{"formula": "cubic Cu3AsS4", "sg": "P-43m", "case": "neutral arsenic-on-sulfur antisite defect, 32-atom cell, chemical potentials of the pure elements", "xc": "hybrid DFT (HSE06)", "remark": "doubtful: it includes the strain energy of another functional's geometry", "formation energy [eV]": 1.4}
{"formula": "monoclinic MgZn3Se4", "sg": "Cm", "case": "Cm site ordering, fraction of unlike pairs = 46%", "xc": "PET-OMAD-S (machine-learned potential)", "formation enthalpy [eV/atom]": -0.8}
{"formula": "monoclinic Ba3Sr4", "sg": "C2/m", "xc": "DFT (r2SCAN)", "energy of cohesion [eV/atom]": 1.87, "theoretical density [g/cm³]": 2.96}
{"formula": "Hf2N2S", "sg": "P-3m1", "xc": "DFT (r2SCAN)", "maximum polar-mode LO frequency ω_LO [1/cm]": 696}
{"formula": "rhombohedral ScMg3In", "sg": "R3m", "xc": "DFT (r2SCAN)", "unscreened free-carrier plasma energy ħω_p [eV]": 4.20, "unscreened plasma energy (minimum over polarisation directions) [eV]": 3.92, "lowest-energy plasmon [eV]": 11.78, "Q_LSP (−ε′/ε″) at 633 nm": 0.38, "solar-weighted absorptance of an optically thick sample [%]": 35, "T_vis of a 10 nm film [%]": 25}
{"formula": "rhombohedral Bi2TeSe2", "sg": "R3m", "xc": "r²SCAN+rVV10", "ratio of bulk modulus to shear modulus": 1.63, "speed of longitudinal sound waves [km s⁻¹]": 2.79, "transverse elastic wave velocity v_t [km s⁻¹]": 1.62, "average sound velocity [km s⁻¹]": 1.79, "θ_Debye [K]": 170, "amorphous limit of the lattice thermal conductivity [W/mK]": 0.34}
{"formula": "In2AsSb", "sg": "P4/nmm", "case": "(100) surface, 5.7 Å film", "xc": "DFT (r2SCAN)", "computed E_g [eV]": 0.0, "measured": "InAs0.50Sb0.50 (alloy, zinc blende, F-43m): band gap = 0.11 eV (film, 5 K, magneto-infrared transmission)"}
{"formula": "trigonal BaPtBiO6", "sg": "P312", "case": "-1% [11-20] uniaxial strain", "xc": "MACE-MPA-0 (machine-learned potential)", "remark": "without LO-TO splitting", "maximum zone-center phonon frequency (no LO-TO splitting) [1/cm]": 567}